moncheite (platinum ditelluride) by r2SCAN+rVV10 => α_a (300 K) 5.8 ×10⁻⁶ K⁻¹, linear thermal expansion coefficient α_b at room temperature 5.8 ×10⁻⁶ K⁻¹, lattice thermal expansion coefficient (1/c)(dc/dT) at room temperature 23.0 ×10⁻⁶ K⁻¹; vs expt.: linear thermal expansion coefficient = 27 10⁻⁶/K (Cd(OH)2 type, powder, along c, 293 to 864 K, high-temperature X-ray diffraction)
defect chalcopyrite zinc aluminum selenide by r2SCAN meta-GGA => α_a (300 K) 8.9 ×10⁻⁶ K⁻¹, linear thermal expansion coefficient α_b at room temperature 8.9 ×10⁻⁶ K⁻¹, lattice thermal expansion coefficient (1/c)(dc/dT) at room temperature 6.3 ×10⁻⁶ K⁻¹
α-zinc orthovanadate by r2SCAN meta-GGA => α_a (300 K) 20.0 ×10⁻⁶ K⁻¹, linear thermal expansion coefficient α_b at room temperature 9.3 ×10⁻⁶ K⁻¹, lattice thermal expansion coefficient (1/c)(dc/dT) at room temperature 0.6 ×10⁻⁶ K⁻¹; vs expt.: linear thermal expansion coefficient = 18.1 10⁻⁶/K (298 to 873 K, mean coefficient), linear thermal expansion coefficient = 13.2 10⁻⁶/K (along c, 299 to 873 K, mean coefficient)